Simulation summary

With r2SCAN + spin-orbit coupling, we obtain for Ti$_{2}$CrSi$_{2}$ (P4/mbm, #127) a spin magnetization of 0.09 T.
Calculations on La$_{3}$CAs (Cmcm, #63) with r2SCAN+rVV10 yield a first-neighbor distance r(La–C) of 2.67 Å and a first-neighbor distance r(La–As) of 3.14 Å.
With r2SCAN+rVV10, we obtain for Cs$_{2}$SeBr$_{4}$ (I4/mmm, #139) an average on-site harmonic force constant for cesium of 28 N/m, an average on-site harmonic force constant for selenium of 84 N/m and an average on-site harmonic force constant for bromine of 46 N/m.
With r²SCAN, we obtain for PtNi$_{2}$Ga (I-4m2, #119) a volume per atom of 12.5 Å3/atom.
Calculations on Y5Zr (Cm) with r²SCAN yield a largest magnetic moment from the spin density integrated over an atomic sphere of 0.35 Bohr magnetons.
Calculations on substitutional Au on the Mg site in MgHgZn$_{4}$Te$_{6}$ (P3m1, #156) (1 out of 4) with r²SCAN yield an a-axis lattice constant of 4.380 Å, a lattice parameter c of 21.92 Å, a ⟨d$_{NN}$⟩ (dopant site, 4-fold coordination) of 2.734 Å and a relative change in mean atomic volume of -0.637 %.
Calculations on V$_{5}$Se$_{4}$ (C2/m, #12) (temp. 600 K) with r²SCAN yield a median MFP of heat-carrying phonons of 18 nm, a median v$_{g}$ (heat carriers) of 2.6 km s⁻¹ and a κ-weighted median phonon relaxation time of 7.0 ps.
Calculations on Rb$_{2}$K$_{2}$P$_{3}$ (Cmcm, #63) with r2SCAN+rVV10 yield a mean Bader atomic volume of rubidium of 30.4 Å3, a mean Bader atomic volume of potassium of 23.6 Å3 and a mean Bader atomic volume of phosphorus of 37.4 Å3.
With r2SCAN+rVV10, we obtain for CsRb$_{2}$Au$_{3}$Sb$_{2}$ (R-3m, #166) a root-mean-square displacement of Cs along one axis at 0 K of 0.054 Å, a root-mean-square displacement of Rb along one axis at 0 K of 0.054 Å, a root-mean-square displacement of Au along one axis at 0 K of 0.048 Å and a root-mean-square displacement of Sb along one axis at 0 K of 0.043 Å.
Calculations on BaPdScTe3 (P21/m) with r2SCAN+rVV10 yield an abs(C$_{Q}$) for Pd of 122 MHz, a highest-frequency Pd NQR line of 32.8 MHz, an electric field gradient V$_{zz}$ at Sc of -0.89 ×10²¹ V/m², a η$_{Q}$(Sc) of 0.81, an abs(C$_{Q}$) for Sc of 4.74 MHz and a highest-frequency Sc NQR line of 0.944 MHz.
In the lab, MnFeNiSn (alloy, disordered quaternary Heusler, F-43m) shows a saturation moment per atom of 1.045 μB (magnetisation). Calculations on MnFeNiSn (F-43m, #216) with r2SCAN + spin-orbit coupling yield a spin magnetization of 0.99 T.
Calculations on Y3RhCu3 (C2/m) with r²SCAN yield a first-neighbor distance r(Rh–Cu) of 2.52 Å, a shortest Cu–Cu distance of 2.55 Å, a first-neighbor distance r(Y–Rh) of 2.85 Å and a first-neighbor distance r(Y–Cu) of 2.86 Å.
Calculations on MgGa$_{2}$GeN$_{4}$ (I-42m, #121) with GW (G₀W₀@r2SCAN) yield a calculated E$_{g}$ of 3.79 eV.
With r²SCAN, we obtain for NaHg$_{2}$O$_{2}$I (P6$_{2}$22, #180) a hole Fröhlich coupling constant of 4.0 and a Fröhlich α for electrons of 1.9.
Calculations on Tl4BiSc3Te8 (R-3m) with r2SCAN+rVV10 yield a formation energy of -0.89 eV per atom.
Calculations on glassy Fe$_{0.67}$B$_{0.26}$P$_{0.07}$ with r²SCAN (remark: a learned potential made the glass) yield a mass per unit volume of 7.00 g/cm^3.